Calculated properties

1. ZnSnP₂ (#115): r2SCAN (remark: without LO-TO splitting) highest zone-center phonon frequency 336 cm⁻¹
2. BaYInO₄ (#14): r2SCAN (remark: without LO-TO splitting) highest zone-center phonon frequency 660 cm⁻¹
3. Ag₃HfF₇ (#8): r2SCAN (remark: without LO-TO splitting) highest zone-center phonon frequency 555 cm⁻¹
4. sulvanite-type Cu₃NbS₄: r2SCAN (remark: without LO-TO splitting) highest zone-center phonon frequency 433 cm⁻¹ [experiment: highest zone-centre phonon = 440 cm⁻¹ (infrared reflectivity)]
5. Ti₃S₅Se (#146), constrained to the Hf₃S₅Se lattice: r2SCAN+D3(BJ) (remark: without LO-TO splitting) highest zone-center phonon frequency 313 cm⁻¹
6. B2 IrAl (Pm-3m), at 16 GPa: vdW-DF-cx (remark: without LO-TO splitting) highest zone-center phonon frequency 337 cm⁻¹
7. Y₄AsP₂Se (#10), under biaxial strain of -0.75% in the (001) plane: PET-OMat-S (machine-learned potential) (remark: without LO-TO splitting) highest zone-center phonon frequency 298 cm⁻¹
8. hexagonal GaS, uniaxially strained by +2% along [11-20]: rVV10 (remark: without LO-TO splitting) highest zone-center phonon frequency 338 cm⁻¹ [experiment: unstrained GaS (hexagonal layered, P63/mmc): highest zone-centre phonon = 360 cm⁻¹ (300 K, Raman spectroscopy)]
9. La₄PAsSb₂ (#10), +1% [001] uniaxial strain, lateral dimensions fixed: PET-OMat-S (machine-learned potential) (remark: without LO-TO splitting) highest zone-center phonon frequency 196 cm⁻¹
10. vacancy-ordered double perovskite Cs₂HfBr₆ (#225), relaxed from Fm-3m: r2SCAN (remark: without LO-TO splitting) highest zone-center phonon frequency 200 cm⁻¹
11. CdHgMg₄S₆ (#156): HSE06 (remark: without LO-TO splitting) highest zone-center phonon frequency 399 cm⁻¹
12. PdCd (Pm-3m): HSE06 (remark: without LO-TO splitting) highest zone-center phonon frequency 159 cm⁻¹
13. BaMg₃S₄ (#194), constrained to the BaMg₃Se₄ lattice: PBEsol (remark: without LO-TO splitting) highest zone-center phonon frequency 312 cm⁻¹
14. Ta₂VMo₃ (#123): PBEsol (remark: without LO-TO splitting) highest zone-center phonon frequency 301 cm⁻¹
15. NiIn2 (I4/mcm): PBEsol (remark: without LO-TO splitting) highest zone-center phonon frequency 207 cm⁻¹
16. ZnGeSe2 (P3m1): r2SCAN+rVV10 (remark: without LO-TO splitting) highest zone-center phonon frequency 227 cm⁻¹
17. Cs2MnF6 (Fm-3m): r2SCAN+U (remark: without LO-TO splitting) highest zone-center phonon frequency 614 cm⁻¹ [experiment: highest zone-centre phonon = 619 cm⁻¹ (powder, infrared absorption in Nujol mull)]
18. ordered BaGa₀.₅Al₀.₅ (#160), under biaxial strain of +4.5% in the (0001) plane: PBEsol (remark: without LO-TO splitting) highest zone-center phonon frequency 257 cm⁻¹
19. BeZnTe₂ (#33): PBEsol (remark: without LO-TO splitting) highest zone-center phonon frequency 469 cm⁻¹
20. Cu₄Si (#87): HSE06 (remark: without LO-TO splitting) highest zone-center phonon frequency 260 cm⁻¹
21. Rh₃AsP (#24), under biaxial strain of +2.4% in the (100) plane, other dimensions fixed: r2SCAN (remark: without LO-TO splitting) highest zone-center phonon frequency 366 cm⁻¹
22. CsHg₂ (#74): PBEsol (remark: without LO-TO splitting) highest zone-center phonon frequency 71 cm⁻¹
23. Mg₂HgZnSe₄ (#115): BEEF-vdW (remark: without LO-TO splitting) highest zone-center phonon frequency 303 cm⁻¹
24. K2VBr3F (Immm), on the lattice of K2VCl3F: HSE06 (remark: without LO-TO splitting) highest zone-center phonon frequency 398 cm⁻¹
25. Cr₃Ti₄(PO₄)₆ (#2): r2SCAN+U (remark: without LO-TO splitting) highest zone-center phonon frequency 1195 cm⁻¹
26. TaMoCo₂ (#65): r2SCAN (remark: without LO-TO splitting) highest zone-center phonon frequency 264 cm⁻¹
27. VSi₅C₆ (#156): PBEsol (remark: without LO-TO splitting) highest zone-center phonon frequency 893 cm⁻¹
28. AgGeTaO5 (C2/c): r2SCAN (remark: without LO-TO splitting) highest zone-center phonon frequency 942 cm⁻¹
29. CaMnSe₂O₈ (#12): CHGNet 0.3.0 (machine-learned potential) (remark: without LO-TO splitting) highest zone-center phonon frequency 806 cm⁻¹
30. zincblende BP (#216): r2SCAN (remark: without LO-TO splitting) highest zone-center phonon frequency 818 cm⁻¹ [experiment: highest zone-centre phonon = 794 cm⁻¹ (zinc blende, 300 K, Raman scattering)]
31. Zr₆Cr₃Ir₂Pd (#65): r2SCAN (remark: without LO-TO splitting) highest zone-center phonon frequency 226 cm⁻¹
32. alpha-quartz GeO2 (P3121), +1.6% uniaxial strain along [1-100]: r2SCAN (remark: without LO-TO splitting) highest zone-center phonon frequency 946 cm⁻¹ [experiment: unstrained GeO2 (P3121): highest zone-centre phonon = 960 cm⁻¹ (Raman)]